DFT results

BaOsO3 (Pm-3m)
functional: r²SCAN, from the optical spectrum
ω$_p$,intra: 3.02 eV

MgIr$_8$ (I4/mmm, no. 139), wavelength: 633, thickness: 10
functional: GGA-PBEsol
volume-normalized absorption cross-section of a small spherical particle in water, averaged over λ = 400–700 nm: 9.0 μm² per μm³
volume-normalized absorption cross-section of a small spherical particle in water, averaged over λ = 700–1350 nm: 2.2 μm² per μm³
mean interband contribution to Im ε between 800 and 2500 nm: 107.9

In$_2$BAs$_2$Sb (I$\bar{4}$m2, no. 119)
functional: MACE-MPA-0 (machine-learned potential)
remark: doubtful: it relaxed to a cell whose proportions differ from the given one's by over 8%
formation energy: 0.16 eV atom⁻¹

FePaO$_4$ (I4$_1$/amd, no. 141)
functional: r²SCAN+U
maximum local magnetic moment: 3.75 μB
volume magnetization μ$_{0M}$: 0.00 T
lowest energy among non-FM spin configurations, referenced to FM: -16 meV per magnetic atom

CdTcB4 (Pbam)
functional: r²SCAN
formation energy: 0.13 eV atom⁻¹

Pa$_7$Fe (Cmcm, no. 63)
functional: GGA-PBEsol
density: 15.63 g/cm3
DOS at E$_F$: 1.68 per eV per atom

Na2Te (Fm-3m), at 6 GPa
functional: GGA-PBEsol
mean atomic volume: 26.1 Å³ per atom
expt.: Na2Te (Fm-3m) at ambient pressure: volume 32.42 Å³/atom (diffraction)

NaPd$_3$Si$_2$ (Imm2, no. 44)
functional: r²SCAN
density: 6.75 g/cm3
energy of cohesion: 4.42 eV atom⁻¹
DOS at E$_F$: 0.20 per eV per atom
expt.: density 6.68 g/cm³ (orthorhombic, directly measured, not X-ray density)

ordered Ga$_{0.25}$Al$_{0.75}$ (Pm$\bar{3}$m, no. 221)
functional: PBEsol, fully quasi-harmonic
direction-averaged CLTE (PBEsol, full QHA, T = 300 K): 28.8 10⁻⁶/K

ScNiSn (P6$_3$mc, no. 186)
functional: r²SCAN
magnetic moment per atom: 0.00 μ_B/atom

KMgBr3 (R3m)
functional: r²SCAN
electronic contribution to the dielectric constant from r2SCAN: 2.67

Fe(OH)Cl$_2$·H$_2$O (P1, no. 1)
functional: r²SCAN
density: 2.43 g/cm3
formation energy with respect to competing phases: 25 meV per atom
energy of cohesion: 3.60 eV atom⁻¹

MgV2H6 (I4/mmm)
functional: r²SCAN
maximum local magnetic moment: 1.38 μB
volume magnetization μ$_{0M}$: 0.00 T
magnitude of the spin polarisation P at the Fermi energy: 0.0 %
lowest energy among non-FM spin configurations, referenced to FM: -193 meV per magnetic atom

NaCrTc$_2$O$_6$ (Cm, no. 8)
functional: r²SCAN+U
magnetic moment per atom: 0.00 μ_B/atom

gallium oxide (Ga$_2$O$_3$) (P$\bar{1}$, no. 2)
functional: GGA-PBE
a-axis length: 3.088 angstrom
b-axis length: 5.883 angstrom
unit-cell parameter c: 6.423 angstrom

RaPoO$_3$ (R3c, no. 161)
functional: r²SCAN
mean atomic volume: 18.1 Å³ per atom